Computed values

Calculations on hexagonal pentatitanium trisilicide with G0W0 from r²SCAN yield a hot-electron lifetime at 2 eV (G0W0) of 4.0 fs, an electron IMFP at 2 eV (G0W0) of 0.7 nm, an electron IMFP at 5 eV (G0W0) of 0.3 nm, a G0W0 quasiparticle lifetime of holes 2 eV below the Fermi level of 5.0 fs and a G0W0 hole inelastic mean free path at 2 eV of 1.0 nm. With MS-B86bl, we obtain for BaCu2P2 [P4/nmm, #129] a mean density of states in a window of roughly ±0.2 eV centred on EF of 0.382 states/eV per atom. Calculations on the Re3Si(11-23) surface [R-3c, #167] with PBEsol yield an E_surf of 2.64 J m-2. With r2SCAN, we obtain for Rb2PtAuO4 [Amm2, #38] a DOS effective mass md* of the conduction band of 13 m₀, an effective conduction band density of states (300 K) of 1.2e+21 cm^-3, an energy separation to the next conduction band of the same spin of 0.00 eV, a mh of 23 m₀, a valence-band density-of-states effective mass of 12 m₀ and an effective density of states for holes at T = 300 K of 1e+21 cm^-3. With r2SCAN, we obtain for Ta4MnRu3 [Pmmm, #47] a theoretical VBM–CBM gap of 0.00 eV. Calculations on NbRh2 [Pnma] with r2SCAN yield a color coordinate L* of 81, a CIE 1976 a* coordinate of 0.00, a b* of -1 and a metric chroma C*ab of 1. Calculations on the antifluorite dirhodium phosphide (111)/trigonal calcium magnesium nitride (0001) interface with r²SCAN+rVV10 (remark: this method failed a lab check: work of separation) yield a W_sep of 1.47 J m-2. With MS2, we obtain for SbSBr (antimony sulfobromide) [Pnma, #62] a mean atomic volume of 28.2 Å³/atom. When it is measured, the volume is 26.01 Å³/atom (diffraction). With r2SCAN, we obtain for ScZr5Al2 [Pbam, #55] a bare intraband plasma frequency ħω_p of 2.56 eV, a lowest unscreened intraband plasma energy over electric-field directions of 2.39 eV, a lowest plasmon energy ħω_pl of 15.77 eV, a LSPR quality factor −ε′/ε″ (λ = 633 nm) of 0.15, an absorptance averaged over the solar spectrum in the opaque limit of 38 % and a light transmittance τv of a 10 nm layer of 20 %. Calculations on V_Al-mediated Mg_Al diffusion in AlN (aluminum nitride) (q = -4) with HSE06 (remark: The guest and the vacancy have formal charges of one sign, so they may repel, and be kept together only by the definition; this method missed its lab check) yield a (0 0 1) in-plane migration barrier of 2.39 eV. With HSE06, we obtain for a C_O-Ge_In pair in bixbyite indium oxide [Ia-3, #206] a metastable (4+/3+) defect level above the top of the valence band of 1.30 eV and a metastable (4+/3+) defect level below the bottom of the conduction band of 1.30 eV. Calculations on scheelite gadolinium tantalate with HSE12 yield a hole effective mass (harmonic mean over directions) of 1.901 m₀ and a maximum local spin moment of 6.954 Bohr magnetons. With PBEsol, we obtain for MgHfZn [P4/nmm, #129] a mean atomic volume of 18.8 Å³/atom. Calculations on C9H14BrCl3 [P-1, #2] with r²SCAN+rVV10 yield a theoretical minimum vertical gap between the valence and conduction bands of 4.40 eV. With r2SCAN, we obtain for Ba2CdGe2O7 [P-421m, #113] a CBM effective mass of 0.41 m₀. Calculations on Ni3C (nickel carbide) [R-3c, #167] (+2.4% isotropic strain within the (0001) plane) with HSE06 yield a mean density of states in a window of roughly ±0.2 eV centred on EF of 0.346 states/eV per atom, an E_strain of 8.576 meV per atom and a half-trace of the in-plane stress tensor (compression negative) of 6.031 GPa. Calculations on La3SbO7 [P-1, #2] with r²SCAN shifted to the HSE06 gap yield a static refractive index n(0) of 1.97, an electronic part of the relative permittivity (εel) of 3.88, a refractive index n (λ = 589 nm) of 2.01, a Δn (long-wavelength limit) of 0.010, a birefringence (λ = 589 nm) of 0.011 and a νd of 39. Calculations on Rb2BaZn2S4 [C2/m, #12] with r²SCAN+rVV10 yield a distance to the convex hull of 45 meV per atom, a cohesive energy per atom of 3.60 eV atom⁻¹ and a ρ_calc of 3.73 g/cm³. With r2SCAN, we obtain for titanium silicon carbide MAX phase (T/K = 300) a 50% thermal conductivity accumulation frequency of 94 cm-1 and a 90% thermal conductivity accumulation frequency of 265 cm-1. With r2SCAN, we obtain for HfNb2Pd9 [I4/mmm, #139] a ρλ along the worst axis of 42.0 ×10⁻¹⁶ Ω m². With r²SCAN+U, we obtain for Ni3O4 [Cmmm, #65] (T/K = 300) a force from third-order IFCs as % of that from second-order IFCs at classical thermal displacements of 13, a percentage of the inverse lifetime of heat-carrying phonons due to four-phonon collisions of 3 and a 100 × κC/(κP + κC) of 1. With PBEsol+DMFT, we obtain for FeCoPt2 [P4/mmm, #123] a largest long-lived d-shell local moment in the paramagnetic state of 2.684 Bohr magnetons and a maximum equal-time d-shell moment of 2.888 Bohr magnetons. With r2SCAN, we obtain for Ba2Rh3PdSn4 [P-4m2] a mean atomic volume of 23.7 Å³/atom. Calculations on tetragonal SrZrO3 [I4/mcm] (at 3 GPa) with HSE06 yield a mean atomic volume of 13.6 Å³/atom. When SrZrO3 (Pnma) at ambient pressure is measured, the volume is 13.79 Å³/atom (diffraction).